First-principles data

Within hybrid DFT (HSE06), NiMoO₄ (space group Cmcm, no. 63) (↑↓↑↓ spin order) is found to have a largest local spin magnetic moment μ_spin of 1.707 Bohr magnetons and an energy relative to the FM-initialized state of -6.500 meV per Ni atom. When NiMoO4 (C2/m) is measured, the ordered moment is 1.45 μB (for Ni, 1.5 K, neutron powder diffraction).
Ho3GaS6 (space group Cmc21) (at 300 K) was studied in DFT (r2SCAN), where its median mean free path of heat-carrying phonons equals 65 nm, its median group velocity of heat-carrying phonons equals 2.3 km s⁻¹ and its κ-weighted median phonon relaxation time equals 26 ps.